In4SbP3 [P-43m] by PET-OMAD-S (machine-learned potential) → average linear CTE at 300 K 6.407 10⁻⁶/K, Grüneisen parameter at 300 K 0.787, constant-pressure heat capacity at 300 K 185.68 J/(mol K), entropy at 298.15 K 282.72 J/(mol K)
LiZr2TcIn2 [P4/mmm] by a learned potential, harmonic, at constant volume, on a structure that the potential relaxed and DFT didn't → harmonic vibrational heat capacity at T = 298 K using a machine-learning force field (MLFF) 140.4 J/(mol K)
CoTe2 [P-3m1] by r²SCAN with the coupling to phonons → γ (r2SCAN) 4.75 mJ/(mol K²); vs expt.: CoTe2 (Pnnm): Sommerfeld coefficient 12.45 mJ/(mol K²) (below 7 K, from the heat capacity, on a single crystal)
Heusler ScCu2Ga [Fm-3m] by PET-OMAD-S (machine-learned potential) → lowest zone-centre optic mode frequency (negative when imaginary) 120.2 cm^-1, average linear CTE at 300 K 18.20 10⁻⁶/K, Grüneisen parameter at 300 K 2.139, constant-pressure heat capacity at 300 K 98.00 J/(mol K), entropy at 298.15 K 144.88 J/(mol K)
rock-salt LiH by PET-OMAD-S (machine-learned potential) (remark: doubtful) → average linear CTE at 300 K 11.30 10⁻⁶/K, Grüneisen parameter at 300 K 0.453, constant-pressure heat capacity at 300 K 27.62 J/(mol K), entropy at 298.15 K 18.782 J/(mol K); vs expt.: linear thermal expansion coefficient 36.5 10⁻⁶/K (300 K, quoted in Table 2), heat capacity 27.9 J/(mol K) (298.15 K), standard entropy 20.01 J/(mol K) (298 K)
chalcopyrite ZnSiAs2 [I-42d] by PBEsol → lowest zone-centre optic mode frequency (negative when imaginary) 73.11 cm^-1, average linear CTE at 300 K 5.469 10⁻⁶/K, Grüneisen parameter at 300 K 0.706, constant-pressure heat capacity at 300 K 90.24 J/(mol K), entropy at 298.15 K 121.48 J/(mol K); vs expt.: standard entropy 133.9 J/(mol K)
Lu(OH)3 [P63/m] by r²SCAN, harmonic, at constant volume → isochoric heat capacity at 298 K from r2SCAN harmonic lattice dynamics 107.1 J/(mol K)
orthorhombic perovskite CaTiO3 by r²SCAN+U, harmonic, at constant volume → r2SCAN+U harmonic constant-volume heat capacity at 298 K 97.0 J/(mol K); vs expt.: heat capacity 97.69 J/(mol K) (298 K)
delafossite CuInO2, element: Cu by PBEsol, harmonic → ratio of upper to lower edge frequency of the lowest phonon band gap (PBEsol, 1 if no gap) 1.11, zero-point vibrational energy calculated with PBEsol 56.5 meV/atom, PBEsol vibrational entropy S_vib at 298 K 98.8 J/(mol K), constant-volume heat capacity at 298 K (PBEsol, harmonic approximation) 80.8 J/(mol K), mean vibration frequency ⟨ω⟩ of copper atoms with the PBEsol functional 158 cm^-1, single-axis r.m.s. vibration amplitude of copper at 298 K calculated with the PBEsol functional 0.121 angstrom
Ti2TaGe [P4/mmm] by a learned potential, harmonic, at constant volume, on a structure that the potential relaxed and DFT didn't → harmonic vibrational heat capacity at T = 298 K using a machine-learning force field (MLFF) 92.4 J/(mol K)
wurtzite GaN by PET-OMAD-S (machine-learned potential) → lowest zone-centre optic mode frequency (negative when imaginary) 132.5 cm^-1, average linear CTE at 300 K 4.407 10⁻⁶/K, linear thermal expansion coefficient perpendicular to the c axis at 300 K 3.868 10⁻⁶/K, linear thermal expansion coefficient parallel to the c axis at 300 K 5.485 10⁻⁶/K, Grüneisen parameter at 300 K 0.916, constant-pressure heat capacity at 300 K 35.98 J/(mol K); vs expt.: linear thermal expansion coefficient 5.59 10⁻⁶/K (hexagonal, used for in-plane mismatch), linear thermal expansion coefficient 5.59 10⁻⁶/K (hexagonal, in the basal plane), linear thermal expansion coefficient 3.17 10⁻⁶/K (along c, 300 K), heat capacity 36 J/(mol K)
Mn5O8(OH)2 [Cm] by PET-OMat, quasi-harmonic to first order, at constant pressure (on a structure that the potential relaxed and DFT didn't) → heat capacity at constant pressure at 300 K by a learned potential 284 J/(mol K)
BaTb2MgO5 [Immm] by PBEsol, quasi-harmonic to first order, at constant pressure, with the electrons' part, if any → PBEsol specific heat at constant pressure at 300 K 190.8 J/(mol K)
Sc4Re5Al3 [P-6m2] by PBEsol, quasi-harmonic to first order, at constant pressure, with the electrons' part, if any → PBEsol specific heat at constant pressure at 300 K 286 J/(mol K)
rock-salt SrO by PET-OMAD-S (machine-learned potential) → average linear CTE at 300 K 12.75 10⁻⁶/K, Grüneisen parameter at 300 K 1.513, constant-pressure heat capacity at 300 K 46.00 J/(mol K), entropy at 298.15 K 56.62 J/(mol K); vs expt.: linear thermal expansion coefficient 13.3 10⁻⁶/K (273 to 1473 K), Grüneisen parameter 1.74, heat capacity 45 J/(mol K) (298 K), standard entropy 55.5 J/(mol K) (cubic, 298 K)
TcRuAl2 [Fm-3m] by PET-OMAD, quasi-harmonic to first order, at constant pressure (on a structure that the potential relaxed and DFT didn't) → heat capacity at constant pressure at 300 K by a learned potential 91.2 J/(mol K)
TaGa3 [I4/mmm] by PBEsol → entropy at 298.15 K 137.60 J/(mol K)
LiCu2VO4 [Pmn21] by a learned potential, harmonic, at constant volume, on a structure that the potential relaxed and DFT didn't → harmonic vibrational heat capacity at T = 298 K using a machine-learning force field (MLFF) 156.0 J/(mol K)
MgCdTe2 [P-4m2] by PET-OMAD-S (machine-learned potential) → lowest zone-centre optic mode frequency (negative when imaginary) 37.94 cm^-1, average linear CTE at 300 K 8.742 10⁻⁶/K, Grüneisen parameter at 300 K 0.839, constant-pressure heat capacity at 300 K 96.36 J/(mol K), entropy at 298.15 K 175.44 J/(mol K)
zinc-blende BeS [F-43m] by PBEsol → average linear CTE at 300 K 5.804 10⁻⁶/K, Grüneisen parameter at 300 K 0.800, constant-pressure heat capacity at 300 K 36.16 J/(mol K), entropy at 298.15 K 30.14 J/(mol K); vs expt.: heat capacity 34 J/(mol K) (298 K), standard entropy 8.4 cal/(mol K) (298 K)
monoclinic Ga2S3 by PET-OMAD-S (machine-learned potential) → lowest zone-centre optic mode frequency (negative when imaginary) 69.85 cm^-1, average linear CTE at 300 K 14.71 10⁻⁶/K, Grüneisen parameter at 300 K 0.790, constant-pressure heat capacity at 300 K 112.55 J/(mol K), entropy at 298.15 K 145.00 J/(mol K); vs expt.: heat capacity 112.6 J/(mol K) (monoclinic ordered metal-deficient zinc blende, powder, 298 K, Tian-Calvet and relaxation calorimetry), standard entropy 139.75 J/(mol K) (298 K)
CsCl-type HfRu by PBEsol → average linear CTE at 300 K 6.215 10⁻⁶/K, Grüneisen parameter at 300 K 1.669, constant-pressure heat capacity at 300 K 48.24 J/(mol K), entropy at 298.15 K 67.80 J/(mol K)
NiAs-type PtSn, P = 6 GPa by PBEsol → entropy at 298.15 K 80.02 J/(mol K)
zircon-type LuPO4 [I41/amd] by PET-OMAD-S (machine-learned potential) → average linear CTE at 300 K -1.224 10⁻⁶/K, linear thermal expansion coefficient perpendicular to the c axis at 300 K -0.439 10⁻⁶/K, linear thermal expansion coefficient parallel to the c axis at 300 K -2.793 10⁻⁶/K, Grüneisen parameter at 300 K -0.162, constant-pressure heat capacity at 300 K 103.98 J/(mol K), entropy at 298.15 K 110.94 J/(mol K); vs expt.: linear thermal expansion coefficient 6.44 10⁻⁶/K (zircon, 298 to 1273 K, average over axes, high-temperature XRD), linear thermal expansion coefficient 6 10⁻⁶/K (in the basal plane, 298 to 1273 K, high-temperature powder XRD), linear thermal expansion coefficient 7.2 10⁻⁶/K (along c, 298 to 1273 K, high-temperature powder XRD), heat capacity 99.72 J/(mol K) (298.15 K, fit to adiabatic and drop calorimetry), standard entropy 99.72 J/(mol K) (298.15 K, adiabatic calorimetry)
NaHfZr2N4 [Cmmm] by PBEsol, quasi-harmonic to first order, at constant pressure, with the electrons' part, if any → PBEsol specific heat at constant pressure at 300 K 160.0 J/(mol K)
Rb2SiF6 [Fm-3m] by r²SCAN+rVV10, quasi-harmonic to first order, at constant pressure, with the electrons' part, if any → r2SCAN isobaric heat capacity at 300 K 189.9 J/(mol K)
LaIrGe [I41md], element: Ge by a learned potential, harmonic, at constant volume, on a structure that the potential relaxed and DFT didn't → harmonic vibrational heat capacity at T = 298 K using a machine-learning force field (MLFF) 72.0 J/(mol K)
AuGa [Pnma] by PET-OMAD, quasi-harmonic to first order, at constant pressure (on a structure that the potential relaxed and DFT didn't) → heat capacity at constant pressure at 300 K by a learned potential 50.8 J/(mol K)
delafossite CuAlO2 [R-3m] by PBEsol → lowest zone-centre optic mode frequency (negative when imaginary) 154.8 cm^-1, average linear CTE at 300 K 6.587 10⁻⁶/K, linear thermal expansion coefficient perpendicular to the c axis at 300 K 9.088 10⁻⁶/K, linear thermal expansion coefficient parallel to the c axis at 300 K 1.584 10⁻⁶/K, Grüneisen parameter at 300 K 1.159, constant-pressure heat capacity at 300 K 71.36 J/(mol K); vs expt.: linear thermal expansion coefficient 11.2 10⁻⁶/K (delafossite, along a, 298 to 1273 K), linear thermal expansion coefficient 4.1 10⁻⁶/K (delafossite, along c)
Ru2ZnSi [Fm-3m], element: Zn by PBEsol, harmonic, at constant volume → constant-volume heat capacity at 298 K (PBEsol, harmonic approximation) 91.2 J/(mol K)
(HF)4(ClF) [Cm] by r²SCAN+D4, harmonic, at constant volume → isochoric heat capacity at 298 K from r2SCAN harmonic lattice dynamics 154 J/(mol K)
Nd4ON3 [Pm-3m] by a learned potential, quasi-harmonic to first order, at constant pressure, on a structure that the potential relaxed and DFT didn't → heat capacity at constant pressure at 300 K by a learned potential 179.2 J/(mol K)